HSE06 gives cubic Ba4GeAs4 (P-43n, cubic) a magnetization M of 0.00 μ_B/atom.
r2SCAN predicts that trigonal Ti4Al2ON (P-3m1, trigonal) has a second-order elastic constant C11 of 316 GPa, a second-order elastic constant C12 of 73.7 GPa, a second-order elastic constant C13 of 105 GPa, a second-order elastic constant C33 of 303 GPa, a second-order elastic constant C44 of 124 GPa and a second-order elastic constant C14 of -10.4 GPa.
r2SCAN+rVV10 shifted to the HSE06 gap predicts that monoclinic Ca2Zn2Sb3 (C2/m, monoclinic) has a long-wavelength limit of the optical refractive index n∞ of 3.81, a high-frequency relative permittivity of 14.5, a n(589 nm) of 4.15, a static electronic birefringence of 0.421, a birefringence (λ = 589 nm) of 0.748 and a lowest photon energy with direct absorption coefficient α_dir ≥ 1 μm⁻¹ of 0.89 eV.
PBEsol predicts that tetragonal ScNb2Mn3 (P4/mmm, tetragonal) has a lowest zone-centre optic mode frequency (negative when imaginary) of 84.48 cm-1.
PBEsol predicts that orthorhombic BaSrCuAs2 (Cmc21, orthorhombic) (+1.5% shear, axes [001] and [010]) has a density of electronic states g(E) within roughly 0.2 eV on either side of the Fermi level of 0.613 states/eV per atom, a strain energy per atom of 0.360 meV atom⁻¹ and a σ_shear of 0.292 GPa.
r2SCAN+rVV10 gives rhombohedral MoBr6 (R-3, rhombohedral) a ΔE_hull of 2 meV atom⁻¹, an atomization energy per atom of 2.62 eV/atom and a calculated density of 4.79 g/cc.
r2SCAN predicts that thiogallate-type cadmium aluminum sulfide has a bulk/shear modulus ratio of 1.89, a P-wave velocity VP of 4.94 km s⁻¹, a transverse sound velocity of 2.75 km s⁻¹, an average sound speed v_avg of 3.06 km s⁻¹, a ΘD of 322 K and a minimum lattice contribution to the thermal conductivity of 0.72 W/(m K).
r2SCAN+rVV10 predicts that orthorhombic gadolinium tritelluride (Cmcm, orthorhombic) has a V/N of 30.3 A^3/atom.
r2SCAN predicts that the (10-11) surface of Cu2Cr3TaS8 (R-3m) (ending in half a plane of Cr over Cu) has a γ_surf of 0.82 J m⁻².
r2SCAN+D3(BJ) predicts that MgTaVO2F8 (Cm) (remark: doubtful: two programs disagree under rVV10) has a cell length c of 7.547 Å.
r2SCAN predicts that orthorhombic Sr2LaAu3 (Cmmm, orthorhombic) has a visible transmittance T_vis at a film thickness of 10 nm of 59 %, a hyperbolic window width of 0.00 eV and an average interband ε₂ between 800 and 2500 nm of 25.
HSE06 with spin–orbit coupling gives hole-type charge carriers in triclinic rubidium niobate a peak τ-scaled power factor σS²/τ at 300 K of 6.5 ×10¹⁰ W/(m K² s), a peak τ-scaled power factor σS²/τ at 600 K of 7.6 ×10¹⁰ W/(m K² s) and a peak τ-scaled power factor σS²/τ at 900 K of 8.5 ×10¹⁰ W/(m K² s).
r2SCAN with HSE06 band edges gives lithium substituting for calcium in tetragonal Sr2CaBN3 (P4/mmm, tetragonal) (under the most favorable growth conditions for the defect) a defect formation energy at the valence band maximum (q = +3) of -0.15 eV, a defect formation energy at the valence band maximum (q = +2) of 0.38 eV and a defect formation energy at the valence band maximum (q = -1) of 2.21 eV.
Experiment gives unstrained NiSi (Pnma) a band gap of 0 eV (metallic, no gap). HSEsol predicts that B20 nickel monosilicide (P213, cubic) (ε_[111] = -2.4%, uniaxial) has a calculated energy band gap of 0.00 eV.
PBEsol predicts that monoclinic Hf3TiV6Mo4 (Cm, monoclinic) has a V/N of 15.4 A^3/atom.
QSGW predicts that 4H-Ge (P63/mmc) (-0.8% uniaxial strain along [11-20]) (remark: doubtful) has a calculated energy band gap of 0.69 eV.
r2SCAN+rVV10 predicts that tetragonal strontium hydride iodide (P4/nmm, tetragonal) has an average Sr Bader charge of 1.52 e, an average H Bader charge of -0.75 e and an average I Bader charge of -0.77 e.
r2SCAN+U gives rhombohedral MnCrTi(PO4)3 (R3c, rhombohedral) a first moment of the normalized manganese partial phonon density of states of 158 cm-1, a first moment of the normalized chromium partial phonon density of states of 327 cm-1, a first moment of the normalized titanium partial phonon density of states of 338 cm-1, a first moment of the normalized phosphorus partial phonon density of states of 649 cm-1 and a first moment of the normalized oxygen partial phonon density of states of 513 cm-1.
r2SCAN+rVV10 predicts that rhombohedral KYTe2 (R-3m, rhombohedral) has a mass-specific isochoric heat capacity at 298 K of 0.254 kJ/(kg K).
Experiment gives PbS (Fm-3m) a shear modulus of 31.9 GPa (295 K, Voigt-Reuss-Hill average of measured elastic constants). Experiment gives PbS (cubic, Fm-3m) a Poisson's ratio of 0.27 (polycrystal, 293 K). Experiment gives PbS (galena, Fm-3m) a Young's modulus of 83.3 GPa (isotropic mean value for mineral). LDA gives tetragonal lead sulphide (I4/mmm, tetragonal) an isotropic shear modulus μ (Hill approximation) of 35.34 GPa, an aggregate Young's modulus Y (VRH) of 90.06 GPa and a Poisson's ratio (Voigt–Reuss–Hill average) of 0.274.
r2SCAN predicts that tetragonal ErW7Ir2 (P4/mmm, tetragonal) (remark: 4f moments left out) has a magnetization M of 0.00 μ_B/atom.
r2SCAN+U predicts that rhombohedral CaMn2SnO6 (R3, rhombohedral) (300 K) has a median free path of the heat carriers of 48 nm, a thermal-conductivity-weighted median phonon group velocity of 3.5 km s⁻¹ and a median phonon lifetime (heat-carrying modes) of 11 ps.
PBEsol with spin–orbit coupling predicts that CaIr2Ge2 (I4/mmm) has a ħΩ_p of 4.1 eV, a square root of the mean-square Fermi velocity of 0.64 ×10⁶ m/s, a density of states at the Fermi level for both spins of 0.28 per eV per atom, a λe-ph of 0.24, a transport EPC parameter of 0.25 and a phonon energy ħω where cumulative λtr(ω) reaches λtr/2 of 14 meV.
r2SCAN gives tetragonal ReGa3 (P42/mnm, tetragonal) a calculated density of 8.92 g/cc.
r2SCAN+rVV10 predicts that hexagonal CsRbNaBi (P63mc, hexagonal) has a 6p-projected electron count per Bi site in the occupied bands of 4.7 and a mean energy of the filled bismuth 6p states measured from the valence band edge of -0.44 eV.
r2SCAN+U gives monoclinic CdGaWO5 (C2/c, monoclinic) a hole effective mass at 2 degrees from the crystallographic c direction of 0.93 mₑ, a hole effective mass along the b axis of 2.6 mₑ and a hole effective mass at 2 degrees from the direction perpendicular to the bc plane of 6.8 mₑ.
r2SCAN predicts that BaPd2Sb2 (P4/nmm) has a nearest-neighbour Pd–Sb distance of 2.73 Å and a nearest-neighbour Ba–Pd distance of 3.55 Å.
r2SCAN predicts that tetragonal HoSF (P4/nmm, tetragonal) has a formation energy from the elements of -3.37 eV/atom.
MACE-MPA-0+D3(BJ) (machine-learned potential) predicts that lead substituting for gallium (site 4 of 4) in monoclinic Ga2Al2AsSb3 (Pm, monoclinic) (1 out of 8) has a ΔE_sub of 1.07 eV.
r2SCAN gives RhRuF6 (P312) a ΔE_hull of 18 meV atom⁻¹, an atomization energy per atom of 3.95 eV/atom and a calculated density of 5.69 g/cc.
r2SCAN predicts that tetragonal Ir3Pt2Al5 (P4/mmm, tetragonal) (-1% (001) biaxial strain) has an ε⊥ (normal to the (001) plane) of 1.401 %.
r2SCAN predicts that tetragonal ZrIn (P4/mmm, tetragonal) has a shear modulus G of 55 GPa and an E-modulus of 140 GPa.